PET-MAD-S 1.6 (machine-learned potential) predicts that B1 zinc oxide has an average volume per atom of 9.7 Å^3/atom. In experiments on ZnO (P63mc), the volume is 11.80 Å³/atom (diffraction).
r2SCAN+rVV10 gives RbGdS2 (No. 166) an average volume per atom of 27.6 Å^3/atom. As measured, it has a volume of 27.92 Å³/atom (293 K, diffraction).
MACE-MPA-0 (machine-learned potential) gives NaAs3O4I2 (No. 38) an average volume per atom of 19.1 Å^3/atom.
PET-OMat-S (machine-learned potential) gives Rh3CuGa2 (No. 164) an average volume per atom of 13.6 Å^3/atom.